{"formula": "HfTi3N4", "sg": "Pm-3m", "xc": "GGA-PBEsol", "αV/3 (300 K) [10⁻⁶/K]": 6.638, "mode-averaged Grüneisen parameter at T = 300 K": 1.829, "Cp(300 K) [J/(mol K)]": 154.32, "entropy (298.15 K) [J/(mol K)]": 137.04}
{"formula": "YCuSe2", "sg": "P3m1", "case": "element: Cu", "xc": "PET-OMAD, harmonic (on a structure that the potential relaxed and DFT didn't)", "upper-to-lower edge frequency ratio of the lowest phonon band gap (machine-learning potential, 1 if no gap)": 1, "zero-point vibrational energy (ZPVE) from a machine-learning interatomic potential [meV atom⁻¹]": 25.9, "harmonic lattice entropy at 298 K from ML force field phonons [J/(mol K)]": 150.4, "constant-volume heat capacity CV at 298 K (MLIP, harmonic approximation) [J/(mol K)]": 95.6, "copper phonon band centre from a machine-learned interatomic potential [cm-1]": 124, "one-dimensional root-mean-square displacement of copper at 298 K (MLIP) [Å]": 0.113}
{"formula": "RbYS2", "sg": "R-3m", "xc": "PET-OMAD-S (machine-learned potential)", "minimum optical phonon frequency ω_min at the Γ point (imaginary modes negative) [cm-1]": 75.60, "αV/3 (300 K) [10⁻⁶/K]": 16.99, "α⊥c(300 K) [10⁻⁶/K]": 14.21, "c-axis coefficient of thermal expansion (CTE) at 300 K [10⁻⁶/K]": 22.55, "mode-averaged Grüneisen parameter at T = 300 K": 1.528, "Cp(300 K) [J/(mol K)]": 96.32}
{"formula": "DyRh2In", "sg": "Fm-3m", "xc": "a learned potential, quasi-harmonic to first order, at constant pressure, on a structure that the potential relaxed and DFT didn't", "molar heat capacity Cp at 300 K using a machine-learning force field [J/(mol K)]": 98.0}
{"formula": "zircon-type ScPO4", "sg": "I41/amd", "xc": "GGA-PBEsol", "αV/3 (300 K) [10⁻⁶/K]": 5.386, "α⊥c(300 K) [10⁻⁶/K]": 5.412, "c-axis coefficient of thermal expansion (CTE) at 300 K [10⁻⁶/K]": 5.335, "mode-averaged Grüneisen parameter at T = 300 K": 1.000, "Cp(300 K) [J/(mol K)]": 98.58, "entropy (298.15 K) [J/(mol K)]": 83.76, "experiment": "linear thermal expansion coefficient = 5.5 10⁻⁶/K (zircon, 293 to 1473 K, average over axes, high-temperature XRD), linear thermal expansion coefficient = 8.4 10⁻⁶/K (zircon, along c, 293 to 1473 K, high-temperature XRD), heat capacity = 93.05 J/(mol K) (298 K)"}
{"formula": "BaLa12Ru4", "sg": "Im-3", "xc": "a learned potential, quasi-harmonic to first order, at constant pressure, on a structure that the potential relaxed and DFT didn't", "molar heat capacity Cp at 300 K using a machine-learning force field [J/(mol K)]": 420}
{"formula": "scandium monoantimonide (ScSb)", "sg": "P63/mmc", "case": "element: Sc", "xc": "PBEsol, harmonic", "edge ratio ν_high/ν_low of the lowest-frequency vibrational band gap calculated with PBEsol (1 if no gap opens)": 1.2, "PBEsol zero-point energy [meV atom⁻¹]": 28.5, "phonon entropy at 298 K calculated with the PBEsol functional [J/(mol K)]": 70.8, "phonon band centre of the Sc sublattice (DFT-PBEsol) [cm-1]": 190, "mean force constant of Sc (PBEsol) [N/m]": 102, "PBEsol rms displacement of Sc along one axis at 0 K [Å]": 0.0475}
{"formula": "MnNi6Ge4Si2", "sg": "P6/mmm", "xc": "PET-OMat, harmonic, at constant volume, on a structure that the potential relaxed and DFT didn't", "constant-volume heat capacity CV at 298 K (MLIP, harmonic approximation) [J/(mol K)]": 300}
{"formula": "LiSn3", "sg": "R-3m", "xc": "r2SCAN, quasi-harmonic to first order, at constant pressure, with the electrons' part, if any", "r2SCAN-calculated heat capacity Cp at 300 K [J/(mol K)]": 96.4}
{"formula": "ZrNbC2", "sg": "R-3m", "xc": "PBEsol, quasi-harmonic to first order, at constant pressure", "heat capacity at constant pressure at 300 K by PBEsol [J/(mol K)]": 75.6}
{"formula": "Li6Mg4O7", "sg": "R-3m", "xc": "PBEsol, quasi-harmonic to first order, at constant pressure", "heat capacity at constant pressure at 300 K by PBEsol [J/(mol K)]": 311}
{"formula": "CdSc2Se4", "sg": "I-4", "xc": "GGA-PBEsol", "minimum optical phonon frequency ω_min at the Γ point (imaginary modes negative) [cm-1]": 47.69, "αV/3 (300 K) [10⁻⁶/K]": 8.480, "mode-averaged Grüneisen parameter at T = 300 K": 0.417, "Cp(300 K) [J/(mol K)]": 165.55, "entropy (298.15 K) [J/(mol K)]": 287.00}
{"formula": "CsCl-type LuMg", "xc": "GGA-PBEsol", "αV/3 (300 K) [10⁻⁶/K]": 14.34, "mode-averaged Grüneisen parameter at T = 300 K": 1.245, "Cp(300 K) [J/(mol K)]": 49.76, "entropy (298.15 K) [J/(mol K)]": 80.54}
{"formula": "TiAu2In", "sg": "Fm-3m", "xc": "GGA-PBEsol", "minimum optical phonon frequency ω_min at the Γ point (imaginary modes negative) [cm-1]": 84.07, "αV/3 (300 K) [10⁻⁶/K]": 14.74, "mode-averaged Grüneisen parameter at T = 300 K": 2.752, "Cp(300 K) [J/(mol K)]": 102.24, "entropy (298.15 K) [J/(mol K)]": 188.84}
{"formula": "O3-lithium cobaltate (LiCoO2)", "xc": "GGA-PBEsol", "αV/3 (300 K) [10⁻⁶/K]": 11.27, "mode-averaged Grüneisen parameter at T = 300 K": 1.383, "Cp(300 K) [J/(mol K)]": 72.84, "entropy (298.15 K) [J/(mol K)]": 52.32, "experiment": "linear thermal expansion coefficient = 13 10⁻⁶/K (polycrystal, 95% dense, 323 to 673 K, dilatometry), heat capacity = 71.56 J/(mol K) (298.15 K, adiabatic calorimetry), standard entropy = 52.44 J/(mol K) (298.15 K, adiabatic calorimetry)"}
{"formula": "CsCuS", "sg": "Cmcm", "case": "element: Cu", "xc": "PBEsol, harmonic", "edge ratio ν_high/ν_low of the lowest-frequency vibrational band gap calculated with PBEsol (1 if no gap opens)": 1.4, "PBEsol zero-point energy [meV atom⁻¹]": 25.6, "phonon entropy at 298 K calculated with the PBEsol functional [J/(mol K)]": 134.4, "harmonic lattice specific heat at 298 K computed with the PBEsol functional [J/(mol K)]": 70.5, "phonon band centre of the Cu sublattice (DFT-PBEsol) [cm-1]": 148, "PBEsol rms displacement of Cu along one axis at 298 K [Å]": 0.154}
{"formula": "BaNi4Sb4", "sg": "Cmcm", "case": "element: Ba", "xc": "a learned potential, harmonic, on a structure that the potential relaxed and DFT didn't", "upper-to-lower edge frequency ratio of the lowest phonon band gap (machine-learning potential, 1 if no gap)": 1, "zero-point vibrational energy (ZPVE) from a machine-learning interatomic potential [meV atom⁻¹]": 24.2, "harmonic lattice entropy at 298 K from ML force field phonons [J/(mol K)]": 368.1, "barium phonon band centre from a machine-learned interatomic potential [cm-1]": 87}
{"formula": "bcc metallic lithium (Li)", "xc": "PET-OMAD-S (machine-learned potential)", "αV/3 (300 K) [10⁻⁶/K]": 38.84, "mode-averaged Grüneisen parameter at T = 300 K": 0.828, "Cp(300 K) [J/(mol K)]": 23.39, "entropy (298.15 K) [J/(mol K)]": 28.07, "experiment": "linear thermal expansion coefficient = 46 10⁻⁶/K (bcc, 300 K), Grüneisen parameter = 0.93 (thermal expansion), heat capacity = 24.8 J/(mol K) (bcc, 298 K), standard entropy = 28 J/(mol K) (298.2 K, heat capacity integration)"}
{"formula": "rock-salt thorium nitride", "xc": "PBEsol with the coupling to phonons", "Sommerfeld coefficient [mJ/(mol K²)]": 3.64, "experiment": "Sommerfeld coefficient = 3.12 mJ/(mol K²)"}
{"formula": "K4Te3", "sg": "R-3m", "xc": "a learned potential, harmonic, at constant volume, on a structure that the potential relaxed and DFT didn't", "constant-volume heat capacity CV at 298 K (MLIP, harmonic approximation) [J/(mol K)]": 171.5}
{"formula": "B2 nickel monoaluminide (NiAl)", "xc": "PET-OMAD-S (machine-learned potential)", "αV/3 (300 K) [10⁻⁶/K]": 14.29, "mode-averaged Grüneisen parameter at T = 300 K": 2.108, "Cp(300 K) [J/(mol K)]": 45.96, "entropy (298.15 K) [J/(mol K)]": 52.82, "experiment": "linear thermal expansion coefficient = 15.1 10⁻⁶/K (B2 (CsCl type)), heat capacity = 45.9 J/(mol K) (300 K), standard entropy = 54.1 J/(mol K) (cubic, 298 K)"}
{"formula": "CaBiO2Cl", "sg": "I4mm", "xc": "PBEsol, harmonic", "edge ratio ν_high/ν_low of the lowest-frequency vibrational band gap calculated with PBEsol (1 if no gap opens)": 1.04, "PBEsol zero-point energy [meV atom⁻¹]": 45.4, "phonon entropy at 298 K calculated with the PBEsol functional [J/(mol K)]": 145.5}
{"formula": "Ac2Ni2Cl", "sg": "P-6m2", "case": "element: Cl", "xc": "PET-MAD, harmonic (on a structure that the potential relaxed and DFT didn't)", "upper-to-lower edge frequency ratio of the lowest phonon band gap (machine-learning potential, 1 if no gap)": 1, "zero-point vibrational energy (ZPVE) from a machine-learning interatomic potential [meV atom⁻¹]": 18.6, "harmonic lattice entropy at 298 K from ML force field phonons [J/(mol K)]": 231.0, "constant-volume heat capacity CV at 298 K (MLIP, harmonic approximation) [J/(mol K)]": 122.0, "chlorine phonon band centre from a machine-learned interatomic potential [cm-1]": 92, "one-dimensional root-mean-square displacement of chlorine at 298 K (MLIP) [Å]": 0.179}
{"formula": "Cu2In2SiS6", "sg": "Cc", "xc": "self-consistent phonons (a learned potential corrected by r2SCAN, on DFT's structure as the potential relaxed it when warm)", "SCPH stabilisation temperature with a machine-learned force field corrected to the r2SCAN level [K]": 0.0, "static frequency of the softest cell-doubling mode at 300 K (SCPH, r2SCAN-corrected potential) [cm-1]": 32, "static SCPH frequency of the lowest zone-center optical mode at 300 K using an r2SCAN-corrected MLIP [cm-1]": 39, "static ω of the lowest optical phonon at Γ (if polar, T = 300 K, SCPH, r²SCAN-corrected ML potential) [cm-1]": 39, "SCPH lowest static phonon frequency of the superlattice at 300 K with an interatomic potential corrected to the r2SCAN level [cm-1]": 32, "SCPH vibrational entropy S_vib at 300 K (r2SCAN-corrected potential) [J/(mol K)]": 349}
{"formula": "caesium cadmium bromide (CsCdBr3)", "sg": "Imma", "xc": "PBEsol, harmonic", "edge ratio ν_high/ν_low of the lowest-frequency vibrational band gap calculated with PBEsol (1 if no gap opens)": 1, "PBEsol zero-point energy [meV atom⁻¹]": 13.5, "phonon entropy at 298 K calculated with the PBEsol functional [J/(mol K)]": 278.0}
{"formula": "GdMn2B6", "sg": "Immm", "xc": "PBEsol, quasi-harmonic to first order, at constant pressure, with the electrons' part, if any", "heat capacity at constant pressure at 300 K by PBEsol [J/(mol K)]": 148.5}
{"formula": "Yb2Tl", "sg": "Pnma", "xc": "a learned potential, quasi-harmonic to first order, at constant pressure, on a structure that the potential relaxed and DFT didn't", "molar heat capacity Cp at 300 K using a machine-learning force field [J/(mol K)]": 77.4}
{"formula": "CuAu-ordered InGaSb2", "sg": "P-4m2", "xc": "PET-OMAD-S (machine-learned potential)", "αV/3 (300 K) [10⁻⁶/K]": 3.516, "mode-averaged Grüneisen parameter at T = 300 K": 0.362, "Cp(300 K) [J/(mol K)]": 96.24, "entropy (298.15 K) [J/(mol K)]": 167.36}
{"formula": "CsRbI2", "sg": "R-3m", "case": "temperature: 300", "xc": "self-consistent phonons (a learned potential corrected by r2SCAN+rVV10, on DFT's structure as the potential relaxed it when warm)", "SCPH lowest static phonon frequency of the superlattice at 300 K with an interatomic potential corrected to the r2SCAN level [cm-1]": 14, "static frequency of the softest cell-doubling mode at 300 K (SCPH, r2SCAN-corrected potential) [cm-1]": 19, "static SCPH frequency of the lowest zone-center optical mode at 300 K using an r2SCAN-corrected MLIP [cm-1]": 48, "SCPH anharmonicity score at 300 K for the structure relaxed by a machine-learned interatomic potential corrected to r2SCAN-rVV10": 0.38, "SCPH phonon free energy at 300 K using a machine-learned potential corrected to r2SCAN [meV atom⁻¹]": -106.6, "SCPH vibrational entropy S_vib at 300 K (r2SCAN-corrected potential) [J/(mol K)]": 237.6}
{"formula": "calcia (CaO)", "sg": "I4/mcm", "xc": "PBEsol, harmonic", "edge ratio ν_high/ν_low of the lowest-frequency vibrational band gap calculated with PBEsol (1 if no gap opens)": 1, "PBEsol zero-point energy [meV atom⁻¹]": 54.3, "phonon entropy at 298 K calculated with the PBEsol functional [J/(mol K)]": 41.8, "harmonic lattice specific heat at 298 K computed with the PBEsol functional [J/(mol K)]": 41.8, "experiment": "CaO (Fm-3m): heat capacity = 42.24 J/(mol K); CaO (cubic, Fm-3m): standard entropy = 38.1 J/(mol K) (298 K)"}
{"formula": "Sc3PtAu2", "sg": "P-3m1", "xc": "GGA-PBEsol", "αV/3 (300 K) [10⁻⁶/K]": 14.39, "mode-averaged Grüneisen parameter at T = 300 K": 2.504, "Cp(300 K) [J/(mol K)]": 151.50, "entropy (298.15 K) [J/(mol K)]": 274.14}
{"formula": "BeNiF6", "sg": "R-3", "xc": "r2SCAN+U, harmonic", "high-to-low edge ratio of the lowest vibrational band gap in r2SCAN with a Hubbard U correction (1 if no gap exists)": 1, "E_ZPE (r²SCAN+U) [meV atom⁻¹]": 67.1, "phonon entropy at 298 K calculated with r²SCAN+U [J/(mol K)]": 138.4}